Computed values

- Fr3MoH8 in I-42m: HSE06 theoretical band-gap energy 2.74 eV
- brucite MDH: rVV10 aggregate shear modulus 39.4 GPa, E_iso 95.3 GPa, Poisson's ratio of a randomly oriented polycrystal 0.210, single-crystal elastic constant C11 160 GPa, single-crystal elastic constant C12 46.8 GPa, single-crystal elastic constant C13 15.3 GPa [lab value: shear modulus 33.4 GPa (Brillouin elastic constants), C11 156.7 GPa (brucite, trigonal, single crystal, 300 K, Brillouin scattering), C12 44.4 GPa (brucite (CdI2-type, trigonal), single crystal, 300 K, Brillouin spectroscopy), C13 12 GPa (brucite, trigonal, single crystal, 300 K, Brillouin scattering)]
- NdPt5 in P6/mmm: r2SCAN per-axis rms displacement of Nd atoms from equilibrium at 298 K 0.109 Å, per-axis rms displacement of Pt atoms from equilibrium at 298 K 0.079 Å
- Cu3 O8 Pb2 Sr2 Y1 in Pmna: r2SCAN electron effective mass m_n* (density of states) 1.5 m₀, CB effective density of states at 300 K 4.6e+19 cm⁻³, energy of the next same-spin conduction band above the lowest conduction band 0.00 eV, effective mass of holes 0.60 m₀, effective hole mass for density of states calculations 2.0 m₀, valence-band effective DOS at 300 K 7e+19 cm⁻³
- Sc6CuZn5 in Cmmm: r2SCAN n(Sc 3d) per atom summed over filled states 2.1, mean energy of the filled scandium 3d states measured from the Fermi level -1.64 eV, n(Cu 3d) per atom summed over filled states 9.7, mean energy of the filled copper 3d states measured from the Fermi level -3.25 eV, n(Zn 3d) per atom summed over filled states 9.9, mean energy of the filled zinc 3d states measured from the Fermi level -7.27 eV
- Nb1 O7 Y3 in Cmcm, +2.4% biaxial strain in the (001) plane: HSE06 unit-cell parameter a 10.76 Å, lattice constant b 7.474 Å, unit-cell edge length c 7.347 Å, density 5.301 g/cm^3, ⟨d_NN⟩ 2.097 Å, shortest Nb–neighbor distance in the first coordination shell 1.926 Å
- Ni1 Pd1 Si2 in P21/m, at 300 K: r2SCAN median phonon MFP for thermal transport 38 nm, median v_g (heat carriers) 3.1 km/s, median phonon scattering time for heat-carrying modes 10 ps
- In3 Mg3 Ni1 Rh2 in P-62m: r2SCAN bulk modulus K 99 GPa
- B2AsP in I-42d, temperature: 300: r2SCAN r2SCAN-BTE phonon thermal conductivity at 300 K, maximised over all directions 261.54 W m-1 K-1, lattice contribution to the thermal conductivity at 300 K (directional average, single isotope per element, r2SCAN + BTE) 269.69 W m-1 K-1, Γ_4ph/Γ_total of heat-carrying phonons at 300 K (r2SCAN, BTE) 3.2 %, MFP below which phonons contribute 50% of κ_lat at 300 K (r²SCAN, BTE) 725.8 nm, κ_L along a at 300 K (BTE, r2SCAN) 257.09 W m-1 K-1, κ_ph(300 K) parallel to b from the Peierls–Boltzmann equation at the r²SCAN level 257.09 W m-1 K-1
- Li6 Mo1 N4 in P42/nmc, at 300 K: r2SCAN κ_L ∥ a (within one 100 nm grain) 6.2 W m-1 K-1, lattice contribution to the thermal conductivity along b within one grain of size 100 nm 6.2 W m-1 K-1, κ_L along c in a single 100 nm grain 6.6 W m-1 K-1
- BaCO3 in Pmmn, interstitial O: r2SCAN with HSE06 band edges (remark: further charges may be stable) emission linewidth at 300 K for electron capture by the -1 charge state 1.00 eV
- SrPd4SnAs2 in P4/mmm, 119Sn Mössbauer spectrum: r2SCAN tin isomer shift referenced to SnO2 or CaSnO3 1.71 mm/s, tin quadrupole splitting Δ -0.21 mm/s, EFG V_zz (Sn) 2.58 ×10²¹ V/m², Sn quadrupolar asymmetry parameter η_Q 0.00
- As1 Br5 Cs2 in I4mm: r2SCAN+rVV10 E_f -1.30 eV/atom
- SrBi2HfO6 in R3, at 6 GPa: HSE06 (remark: without LO-TO splitting) highest Γ-point phonon frequency 661 cm^-1
- Cu3 Ti1 Zn9 in C2/m: r2SCAN mean Bader basin volume V_Bader of Ti 12.8 Å^3, mean Bader basin volume V_Bader of Cu 12.9 Å^3, mean Bader basin volume V_Bader of Zn 14.0 Å^3
- Li5NBr2 in Immm: r2SCAN band gap pressure coefficient 97.9 meV/GPa, theoretical change in band gap per unit volumetric strain -2.71 eV, theoretical hydrostatic deformation potential of the lowest direct gap (dE/d ln V) -3.28 eV, K 27.6 GPa
- Au1 Cl4 K2 in P4/mmm: r2SCAN+SOC E_f -1.46 eV/atom
- Ag3 Pd2 Sr3 in Cmcm: r2SCAN E_f -0.40 eV/atom
- Ag1 B1 Cu1 Ga1 S4 in Pc: r2SCAN+rVV10 E_f -0.53 eV/atom
- Ca2 La1 O6 Sb1 in P21/c: r2SCAN n(La 5d) per atom summed over filled states 1.2, La 5d-band center vs. VBM (occupied states) -2.39 eV, n(La 4f) per atom summed over filled states 0.3, La 4f-band center vs. VBM (occupied states) -1.31 eV, n(Sb 5s) per atom summed over filled states 0.7, Sb 5s-band center vs. VBM (occupied states) -7.06 eV
- ordered GaAs0.5Sb0.5 in Pmm2: LDA volume per atom 24.8 Å^3/atom
- Ba2PtBi2 in C2/m: r2SCAN+rVV10 elastic stiffness constant C46 -1.2 GPa
- Cu1 Ni1 Ru1 in Imm2, at 2.5 GPa: WC theoretical band-gap energy 0.00 eV
- niobium trisulphide-I in P-1, zirconium at the niobium position (Zr_{Nb}) (site 2 of 2), 12.5% Zr: r2SCAN+D3(BJ)+SOC theoretical largest spacing between adjacent energy levels near the Fermi level 0.231 eV, theoretical energy separation between the highest filled and lowest empty states 0.000 eV [lab value: undoped NbS3 (P-1): band gap 1.0 eV (photoconduction edge)]